Simulation summary

HSE06 run on MgZn5Se6 (Pmm2) finished: theoretical band gap = 2.58 eV
r²SCAN run on cubic CoNiZnSn (F-43m) finished: theoretical band gap = 0.00 eV
LDA run on rhombohedral As4Te3 (R-3m) finished: theoretical band gap = 0.00 eV
r2SCAN+rVV10 run on tetragonal Pr9Sb5O5 (P4/n) (remark: 4f levels left out) finished: theoretical band gap = 0.00 eV
HSE06 run on monoclinic Rb2Y2BiO6 (C2/m) finished: theoretical band gap = 0.94 eV
HSE06 run on monoclinic SrLaAgSe3 (C2/m), -0.75% biaxial strain in the (010) plane finished: theoretical band gap = 1.75 eV
HSE06 run on cubic RbKMnF6 (F-43m) finished: theoretical band gap = 5.85 eV
HSE06 with spin-orbit coupling run on monoclinic Bi7O5F11 (C2), on the r2SCAN structure finished: theoretical band gap = 4.70 eV; vs experiment: band gap = 4.05 eV (UV-vis diffuse reflectance)
HSE06 run on cubic RhSi64 (P-43m) finished: theoretical band gap = 0.00 eV
HSE06 run on tetragonal La2HgO2 (I4/mmm) finished: theoretical band gap = 0.00 eV
HSE03 run on orthorhombic Y3Au3Ag3Al2Ga (Imm2) finished: theoretical band gap = 0.00 eV
HISS run on monoclinic ScPd6Ga2 (C2/m), (100) slab, 7.6 Å film finished: theoretical band gap = 0.00 eV
HSE06 run on monoclinic Hg2BeTe3 (Cc) finished: theoretical band gap = 1.10 eV
LDA run on triclinic AlSH (P1) finished: theoretical band gap = 1.92 eV
GW (G₀W₀@r2SCAN) run on Li3PS4 (Pmn21) finished: theoretical band gap = 4.96 eV
HSE06 run on rhombohedral RbCrSe2 (R3m) finished: theoretical band gap = 1.63 eV